DFT results

1. MgGe3S2Se2 (R-3m): B1WC calculated bandgap energy 0.92 eV
2. MgSiP$_{2}$ (magnesium silicon phosphide) (Pna2$_{1}$): GW (G0W0 from r²SCAN) calculated bandgap energy 2.86 eV; vs experimental value: MgSiP2 (chalcopyrite, I-42d): band gap 2.34 eV (UV-vis-NIR transmittance)
3. GaAlS3 (R3c): MS-PBEl calculated bandgap energy 1.93 eV
4. Ga$_{5}$C$_{3}$N (P6$_{3}$mc): r²SCAN calculated bandgap energy 0.60 eV
5. RbTmZnBr6 (P312): r²SCAN+rVV10 (remark: 4f levels left out) calculated bandgap energy 3.94 eV
6. α-arsenic telluride (C2/m): HSE06 calculated bandgap energy 0.76 eV; vs experimental value: band gap 1.0 eV (monoclinic, 0 K)
7. SbOF$_{3}$ (P2$_{1}$/m): HSE06 calculated bandgap energy 5.12 eV
8. Cu2ZnZrSe4 (Ama2): PBEsol calculated bandgap energy 0.23 eV